Calculated properties

Compound	Symmetry	System	Functional	Remark	Result	experiment
alpha-quartz SiO2	P3221	-	PET-OMat-S+D3(BJ) (machine-learned potential)	-	mean lattice thermal conductivity at 300 K 7.313 W/(m K); lattice thermal conductivity across the c axis at 300 K 5.406 W/(m K); lattice thermal conductivity along the c axis at 300 K 11.13 W/(m K); mean lattice thermal conductivity at 300 K with a single isotope of each element 7.331 W/(m K)	thermal conductivity 7.6 W/(m K) (quartz, 293 K), thermal conductivity 6.19 W/(m K) (quartz, in the basal plane, 323 K), thermal conductivity 9.2 W/(m K) (quartz, single crystal, along c, 298 K)
Cu2O	Pn-3m	complex of Cl at the O position and Na at the Cu position (Cl_{O}–Na_{Cu})	HSE06	Cl_O–Na_Cu(-1) has rearranged away from the named sites; the host may rearrange around Cl_O(-1)	binding energy (positive if they attract) (Cl_O(-1) + Na_Cu(0) → Cl_O–Na_Cu(-1)) 0.30 eV	-
Hg2Nb2O7 pyrochlore	-	-	GW (G0W0@r2SCAN)	-	theoretical least direct gap 2.38 eV; quasiparticle weight at valence top 0.73; quasiparticle weight at conduction bottom 0.81; theoretical band gap with spin-orbit coupling 1.78 eV; theoretical least direct gap with spin-orbit coupling 2.34 eV	band gap 1.8 eV
Cu5GaSi	Cmcm	-	r²SCAN	-	reflectance (450 nm) 60 %; reflectance (550 nm) 60 %; reflectance (633 nm) 67 %; reflectance (650 nm) 68 %	-
SnS2	I-42d	non-spin-polarized	r2SCAN+rVV10	-	density 3.75 g/cm³; cohesive energy 3.62 eV/atom	SnS2 (P-3m1): cohesive energy 3.49 eV per atom (heats of formation); SnS2 (berndtite, P-3m1): density 4.5 g/cm³ (synthetic)
3C-SiC	-	Sc at the Si position (Sc_{Si})	DD-RSH-CAM	further charges may be stable	emission width at 300 K (electron capture at charge 0) 0.48 eV	-
La12Sn5S28	P1	-	r2SCAN+SOC	-	valence spin splitting 0.00 meV; valence spin splitting coefficient α 0.07 eV Å; conduction spin splitting 0.00 meV	-
Br3F	Cmc21	-	HSE06+D3	-	theoretical smallest direct gap 3.132 eV	-
Sc2CuSn	F-43m	-	GGA-PBEsol	-	lowest optical phonon at the zone centre (negative if imaginary) 53.12 cm⁻¹	-
TcO2	P21/c	at a temperature of 600 K	r²SCAN	-	lattice thermal conductivity 13 W/(m K); isotopically pure lattice thermal conductivity 13 W/(m K); lattice thermal conductivity in 100 nm grains 9.2 W/(m K); lattice thermal diffusivity 3.8 mm²/s; isochoric heat capacity 3.50 MJ/(m³ K); heat capacity weighted anharmonic linewidth percent of frequency 1.7	-
HfNiZn2	Cmcm	-	r²SCAN	-	states at Fermi level with spin-orbit coupling 0.40 per eV per atom; cohesive energy with spin-orbit coupling 3.68 eV/atom	-
Rb2CaEuBi2	P-4m2	-	r2SCAN+rVV10	-	electron mass (in the ab plane) 0.27 m_e; electron mass (along c) 0.39 m_e	-
LaCrGeO5	Pbam	-	r2SCAN+U	-	mean electron effective mass 1.20 electron masses	-
K2CaHfS4	P2/m	-	PET-OMat-S (machine-learned potential)	-	lowest optical phonon at the zone centre (negative if imaginary) 48.98 cm⁻¹	-
Na2AgPSe4	I-4	-	r2SCAN+rVV10	-	electron mass (in the ab plane) 1.2 m_e; electron mass (along c) 0.81 m_e	-
Bi2MnF12	P1	-	r2SCAN+U	-	electron density of states mass 3.8 m_e; effective density of conduction states at 300 K 1.9e+20 per cm³; distance to the next conduction band of its spin 1.14 eV; distance to the conduction bottom of the other spin 0.23 eV; hole mass 15 m_e; hole density of states mass 13 m_e	-
Ca2Al2S5	P-3m1	-	rev-vdW-DF2	-	mean electron effective mass 0.29 electron masses	-
Ta2Co3Ni2	C2/m	-	r²SCAN	-	net magnetic moment 0.4 μB per atom	-
In3Ga3SSe5	Cm	-	rVV10	-	bulk modulus 28 GPa	-
Rb4PtAs2	R-3m	under 4.5 GPa	r²SCAN	-	volume 33 Å³ per atom	-
BiOF	Pbcm	-	r²SCAN	-	bulk modulus 61 GPa	-
YV4Fe8	I4/mmm	-	r²SCAN	doubtful	density of states within about 0.4 eV of the Fermi level 0.774 states/eV per atom; spin polarisation near the Fermi level 1.63 %; largest spin moment on one atom 2.280 μB	-
NaHgCdInTe4	I-4	temperature: 600, bands: hse06, carriers: holes, doping: 19	phonons at Γ and the response to a field (r2SCAN)	-	static permittivity, as AMSET was given it 13.3; polar phonon's effective energy 11 meV	-
V2O5	P6/mmm	-	HSE06	-	volume 16 Å³ per atom	V2O5 (Pmmn): volume 12.80 Å³/atom (292 K, diffraction)
CaIrF6	C2/m	-	r2SCAN+rVV10	-	largest spin moment within a sphere 0.50 μB	-
Mg2InTaO6	R3	-	r²SCAN	-	field gradient Vzz (In) 5.92 ×10²¹ V/m²; field gradient's asymmetry (In) 0.00; quadrupole coupling size (In) 110 MHz; highest NQR line (In) 18.4 MHz; field gradient Vzz (Ta) 8.79 ×10²¹ V/m²; field gradient's asymmetry (Ta) 0.00	-
(01-1) SrCaCo(PO4)2 surface	P-1	terminated by 2 O, with O beneath	r2SCAN+U	-	outer atoms move out from slab middle (O) -0.08 Å	-
YSc5Mg4	P4/mmm	-	r²SCAN	-	mean Bader charge (Y) 0.63 e; mean Bader charge (Sc) 0.63 e; mean Bader charge (Mg) -0.90 e	-
BaNiIn3	I4mm	-	r²SCAN	-	interband ε2 (3 eV) 12; interband ε2 (5 eV) 5.8	-
NiRuIr	Ama2	-	r²SCAN	-	mean Bader charge (Ni) 0.15 e; mean Bader charge (Ru) 0.18 e; mean Bader charge (Ir) -0.33 e	-
BaTeS3	Pnma	Cl on S's site, site 4c at 0.13 0.25 0.56, in the growth that favours it most	r2SCAN+rVV10 with HSE06 band edges	-	formation energy with Fermi level at valence band top (charge +1) -0.22 eV; formation energy with Fermi level at valence band top (charge 0) 1.17 eV; formation energy with Fermi level at valence band top (charge -1) 2.84 eV	-
Sr6GaSi2	Immm	-	r²SCAN	-	states at the Fermi level 0.65 per eV per atom	-